Cu₂SiTe₃ (space group Cc, monoclinic) by PBEsol+D3(BJ) => computed min. direct gap 0.267 eV
Sn₂Pb₃GeTe₆ (space group P3̄m1, trigonal) by r²SCAN+rVV10 => net magnetization 0.0 μB/atom
TaCu₃S₃Te (space group R3m, rhombohedral) by PBEsol => lowest ω_opt(Γ) (< 0 if imaginary) 80.01 cm⁻¹, relative permittivity εr (electronic contribution, averaged over directions) 7.437, zero-frequency electronic refractive index (directional average) 2.727, Δn (ne − no) 0.040
AgMnSnS4 (space group Imma), at 300 K by r2SCAN => percentage ratio of third-order to harmonic forces under classical thermal sampling 20, four-phonon share of heat-carrying phonon scattering in per cent 9, wave-like tunneling share of κL in percent 9
ZnIn2Te2S2 (space group P1) by r²SCAN + SOC => ni at 900 K 7.9e+15 per cm³
C10H6CrO5 (space group P-1) by r²SCAN+rVV10 => EFG Vzz (Cr) 2.60 ×10²¹ V/m², Cr quadrupolar asymmetry parameter ηQ 0.36, magnitude of the Cr quadrupole coupling constant 9.42 MHz, highest NQR transition frequency for Cr 4.81 MHz
Cd₄ScZr₃ (space group I4mm, tetragonal) by r2SCAN => mean density of states in a window of roughly ±0.2 eV centred on EF 0.512 states/eV per atom
Ga₂SrGe₂ (space group P3̄m1, trigonal) by PET-OMat-S (machine-learned potential) => lowest ω_opt(Γ) (< 0 if imaginary) 50.93 cm⁻¹
Ga₃Pd₂Ba₂(201̄) slab (space group C2/m, monoclinic), outermost layer Ba, subsurface Ga by r2SCAN => mean in-plane tensile surface stress 0.6 N/m
Ti8C4N3 (space group C2/m) by r2SCAN => cell volume per atom 10 Å3/atom
Ba2Au4Ga3Bi (space group P-4m2) by r2SCAN => magnitude of the Bi quadrupole coupling constant 346 MHz, highest NQR transition frequency for Bi 57.7 MHz
Ru₂YBC (space group Cmcm, orthorhombic) by r2SCAN => avg. Bader vol. (Y) 13.2 Å³, avg. Bader vol. (Ru) 15.6 Å³, avg. Bader vol. (B) 10.3 Å³, avg. Bader vol. (C) 11.8 Å³
chernovite-(Y) (YAsO₄), temperature: 300 by r2SCAN => largest principal value of the r2SCAN BTE lattice thermal conductivity tensor at room temperature 17.96 W m-1 K-1, isotopically pure average lattice thermal conductivity at room temperature (r2SCAN, BTE) 13.39 W m-1 K-1, four-phonon contribution to the total scattering rate of heat-carrying phonons at room temperature (BTE, r2SCAN) 5.9 %, Λ at κ_cum/κL = 0.5 (r2SCAN phonon BTE, 300 K) 36.8 nm, κL along a at room temperature (BTE, r2SCAN) 11.08 W m-1 K-1, b-axis κl at room temperature obtained by solving the BTE with the r²SCAN functional 11.08 W m-1 K-1
a-(Al₂O₃)₀.₄₂₄(SiO₂)₀.₄₈₅(Y₂O₃)₀.₀₅₃(Sc₂O₃)₀.₀₃₈ by r2SCAN (remark: a learned potential made the glass) => per-atom formation energy -3.125 eV per atom
AlSi3N5 (space group Pm) by r2SCAN => formation energy from the elements -1.3 eV per atom
amorphous Hf50Lu30La12Si8 oxide by r²SCAN+rVV10 (remark: a learned potential made the glass; this method failed its lab check; its conductivities tend to be low) => Allen-Feldman thermal conductivity at 100 K 0.396 W m-1 K-1, Allen-Feldman thermal conductivity at 150 K 0.530 W m-1 K-1, Allen-Feldman thermal conductivity at 200 K 0.629 W m-1 K-1, Allen-Feldman thermal conductivity at 250 K 0.699 W m-1 K-1, Allen-Feldman thermal conductivity at 400 K 0.809 W m-1 K-1, Allen-Feldman thermal conductivity at 500 K 0.842 W m-1 K-1
Ga₂Rh₃Sr (space group P6/mmm, hexagonal) by r2SCAN => cell volume per atom 18 Å3/atom
Al₃ZnSc₂ (space group Fmmm, orthorhombic) by r2SCAN => real dielectric function ε1(633 nm) 0.93, imaginary part of the relative permittivity at 633 nm 19
Ca₃K₃IO₈ (space group R3̄m, rhombohedral) by r2SCAN => conduction-band effective mass 0.57 m₀
VNiP₂ (space group P6₃/mmc, hexagonal) by SevenNet-l3i5 (machine-learned potential) => second-order elastic constant C44 99.49 GPa, νH 0.358, isotropic aggregate VP 7.224 km/s, polycrystalline transverse sound velocity 3.400 km/s, Debye temperature ΘD from the average sound velocity 483.8 K
MnNiRh2 (space group P4/mmm) by r2SCAN => net magnetization 0.0 μB/atom
CaRh3Zn2 (space group P6/mmm) by r2SCAN => Drude plasma energy ħΩ_p 3.78 eV, root-mean-square Fermi velocity 3.33 ×10⁵ m/s, product of resistivity and mean free path 13.8 ×10⁻¹⁶ Ω m², smallest intraband plasma frequency 3.66 eV, largest intraband plasma frequency 4.01 eV, resistivity–mean free path product along the best axis 13.3 ×10⁻¹⁶ Ω m²
GaInLi₂Ag₄ (space group P4/mmm, tetragonal) by PBEsol => lowest ω_opt(Γ) (< 0 if imaginary) 49.35 cm⁻¹
Bi2S3 (space group C2/m) by r2SCAN => electronic dielectric permittivity εel (r2SCAN meta-GGA) 10.24; vs expt.: Bi2S3 (orthorhombic, Pnma): electronic permittivity 10.9
Ga₃Ti₂ (space group P4/m, tetragonal) by r2SCAN => EFG Vzz (Ti) -2.75 ×10²¹ V/m², Ti quadrupolar asymmetry parameter ηQ 0.88, magnitude of the Ti quadrupole coupling constant 16.4 MHz, highest NQR transition frequency for Ti 3.22 MHz
GdLa₃O (space group Pm3̄m, cubic) by r²SCAN+rVV10 => second-order elastic constant C11 75.9 GPa, second-order elastic constant C12 37.0 GPa, second-order elastic constant C44 37.0 GPa
La2Zn4Al3Ge (space group P-4m2) by r2SCAN => imaginary part of the interband dielectric function at 3 eV 17, imaginary part of the interband dielectric function at 5 eV 7.5
WSrBa₂O₆ (space group C2/m, monoclinic) by HSE06 => computed direct band gap 4.45 eV, computed band gap in the presence of spin-orbit coupling 4.30 eV
CoSnB₂O₆ (space group R3̄, rhombohedral) by r²SCAN+U => net magnetization 0.3 μB/atom; vs expt.: saturation moment per atom 0.213 μB (powder, in a saturating field, 1.8 K, saturation magnetization in fields up to 14 T)
CsScS2 (space group P63/mmc), -4.5% uniaxial strain along [1-100] by rVV10 => lowest ω_opt(Γ) (< 0 if imaginary) 48.14 cm⁻¹
RuHfC (space group P6̄2m, hexagonal) by MS0 => mean density of states in a window of roughly ±0.2 eV centred on EF 0.505 states/eV per atom
Zn₂MgTe₃ (space group C222₁, orthorhombic) by PBEsol => lowest ω_opt(Γ) (< 0 if imaginary) 46.99 cm⁻¹, lattice thermal conductivity at room temperature, averaged over x, y and z 10.01 W m-1 K-1, mean κ_lat of the monoisotopic crystal at room temperature 10.30 W m-1 K-1